Formula, Symmetry, Functional, Calculated E_g [eV], measured
CaSnO3, R-3, HSE06 hybrid DFT, 4.85, "band gap 4.4 eV (powder, optical absorption)"